In the gas phase, bismuth has a first ionisation energy of 703 kJ/mol as a free atom.

The first ionisation energy of the polonium atom is 812 kJ/mol.

The first ionisation energy of astatine is 899 kJ/mol.

The element radon has a first ionisation energy of 1037 kJ/mol.

The first ionisation energy of francium is 393 kJ/mol.

Tables give the first ionisation energy of radium as 509 kJ/mol.